How well do first-principles methods describe Ga (Cmce)?

Poisson's ratio: calculated: r²SCAN 0.23; PET-OMAD-S (machine-learned potential) 0.3 | expt.: 0.22 (elastic moduli against pressure); 0.235
Band gap: calculated: LAK 0.00 eV; RPBE 0.00 eV; revPBE 0.00 eV; rSCAN 0.00 eV; optB88-vdW 0.00 eV; DFT-LDA 0.00 eV; PW91 0.00 eV; GGA-PBEsol 0.00 eV; SCAN 0.00 eV; MS2 0.00 eV; r²SCAN 0.00 eV; revPBE+D3(BJ) 0.00 eV; GGA-PBE 0.00 eV; r2SCAN+D3(BJ) 0.00 eV | expt.: 0 eV (a metal, no gap)
Entropy at 300 K: calculated: PET-OMAD-S (machine-learned potential) 41.7 J/(K mol Ga); GGA-PBEsol 40.72 J/(K mol Ga) | expt.: 9.758 cal/(mol K) (standard entropy, 298.15 K); 40.8 J/(mol K) (standard entropy, 298 K); 40.88 J/(mol K) (standard entropy, α, orthorhombic, 298 K)
Electron-phonon coupling: calculated: GGA-PBEsol 0.425; r²SCAN 0.367 | expt.: 0.4 (by McMillan's formula, from Tc and Debye temperature, mu* = 0.1); 0.42 (empirical value)
Debye temperature: calculated: PET-OMAD-S (machine-learned potential) 258.8 K; r²SCAN 324 K | expt.: 317 K (orthorhombic (α), 0 K)
Young's modulus: calculated: r²SCAN 103 GPa; PET-OMAD-S (machine-learned potential) 68.21 GPa | expt.: 92.6 GPa (pseudotetragonal, 273 K)